Simulation summary

Cs₃CaTc₂O₈ (P3̄m1, trigonal); DFT (r2SCAN); magnetization M: 0.21 μ_B/atom
Co₃InSn₂ (P6/mmm, hexagonal); DFT (r2SCAN); magnetization M: 0.00 μ_B/atom
Cs₂NiRhS₄ (P2/c, monoclinic), -3% uniaxial strain along [010]; r²SCAN+rVV10; magnetization M: 0.12 μ_B/atom
YCoTiI₇ (C2/m, monoclinic); r²SCAN+U+rVV10 (remark: the magnetic order is undecided); magnetization M: 0.00 μ_B/atom
Fe₇Rh (Im3̄m, cubic); DFT (r2SCAN); magnetization M: 2.51 μ_B/atom
UAsTe (P4/nmm, tetragonal), +1.5% biaxial strain in the (001) plane; HISS; magnetization M: 0.69 μ_B/atom [experimental value: unstrained UAsTe (I4/mmm): saturation moment per atom = 0.43 μB (magnetization)]
Fe₂Ni₄MgHgN₂ (I4/mmm, tetragonal); DFT-LDA; magnetization M: 0.40 μ_B/atom
NaLiBa₃Ca₅B₆N₁₂ (Cm, monoclinic); DFT (r2SCAN); magnetization M: 0.00 μ_B/atom
Ti4AuGaC2 (P-6m2); DFT (r2SCAN); magnetization M: 0.05 μ_B/atom
BiFeO₄ (I4₁md, tetragonal); r²SCAN+U; magnetization M: 0.00 μ_B/atom
CoPt₃Ni₂ (C2/m, monoclinic); optB86b-vdW; magnetization M: 0.69 μ_B/atom
ZrSeS (P3m1); r²SCAN+rVV10; magnetization M: 0.00 μ_B/atom
Ti₂Fe₂IrPtAl₂ (P4̄m2, tetragonal); DFT (r2SCAN); magnetization M: 0.00 μ_B/atom
TiV₂SnS₈ (P2/m, monoclinic); PBEsol+SOC; magnetization M: 0.15 μ_B/atom
MnPt (P4/mmm, tetragonal); vdW-DF-cx (remark: in its own antiferromagnetic order); magnetization M: 0.00 μ_B/atom
ScRu₃Au (Pbcm, orthorhombic); DFT (r2SCAN); magnetization M: 0.00 μ_B/atom